Calculations on Rb₂AgIrCl₆ (P3̄m1) with GGA-PBEsol yield a lowest optical phonon at the zone centre (negative if imaginary) of 44.96 cm⁻¹, a mean electronic relative permittivity of 3.210 and a long-wavelength refractive index (mean over directions) of 1.792.

Calculations on Cs₃PbLa₄Ta₅O₂₁ (P1) with r²SCAN yield a shear modulus of 21 GPa and a Young's modulus of 54 GPa.

Calculations on Cs₂SrZn₂Se₄ (C2/m) with r²SCAN yield a mean distance from Se to its nearest neighbour of 2.469 Å.

Calculations on HfIrAuZn (I4̄m2) with r²SCAN yield a wavelength (dip in reflectance) of 400 nm and a reflectance (dip in reflectance) of 47 %.

With rev-vdW-DF2, we obtain for Bi₄S₃Te₃ (Cm) (under biaxial strain of -1.5% in the (0001) plane) (remark: doubtful: it relaxed to a cell whose proportions differ from the given one's by over 8%) a volume of 29.7 Å³/atom.

Calculations on CdGe₄Si₃O₁₂ (P6₃) with HSE yield a calculated band gap of 4.73 eV.

Calculations on CaMg3Ir (P21/m) with r²SCAN yield a states at the Fermi level per eV per atom of its element (Ca 3d) of 0.29 and a states at the Fermi level per eV per atom of its element (Ir 5d) of 0.37.

Calculations on Zr3Ir2In3 (P-62m) with GGA-PBEsol yield an elastic constant C33 of 166.5 GPa, an elastic constant C44 of 80.89 GPa, a Poisson's ratio (Hill average) of 0.306, a longitudinal speed of sound in a polycrystal of 4.569 km/s, a transverse speed of sound in a polycrystal of 2.414 km/s and an elastic Debye temperature of 297.5 K.

Calculations on PbTi₂O₅ (Pmmn) with r²SCAN yield a lattice thermal conductivity in its best direction at 300 K by the Boltzmann equation in r2SCAN of 4.02 W/(m K).

With r²SCAN, we obtain for Zr5Hg4C2N2 (P3m1) a calculated band gap of 0.00 eV.

Calculations on AgGa₆ (P4/mmm) with r²SCAN yield a bulk modulus of 65 GPa.

Calculations on Sr₂CoO₃Br (P2₁/m) with r2SCAN+U+rVV10 yield a largest atomic moment of 2.77 μB, a magnetisation of 0.00 T and a lead of parallel spins over the best other order of -210 meV per magnetic atom.

Calculations on Ti₄AuC₂P (P6̄m2) with r²SCAN yield a mean interband ε2 from 800 to 2500 nm of 35.

With GGA-PBEsol, we obtain for U₂Rh₂Sn (P4/mbm) (under biaxial strain of +1.5% in the (001) plane) a lattice constant a of 7.644 Å, a lattice constant c of 3.413 Å, a density of 13.33 g/cm³, a mean distance to the nearest neighbour of 2.780 Å, a shortest distance from U to its first shell of neighbours of 2.732 Å and a longest distance from U to its first shell of neighbours of 2.886 Å. Experiment gives unstrained U2Rh2Sn (P4/mbm) a = 7.529 Å.

Calculations on P4/mmm titanium aluminide (110)/F4̄3m beryllium selenide (110) with r2SCAN+rVV10 (remark: this method failed a lab check: work of separation) yield a work of separation of 0.904 J/m².

With HSE, we obtain for CoNi₂Cu₃Al₆ (Pm) (under biaxial strain of +4.5% in the (001) plane) a calculated band gap of 0.00 eV.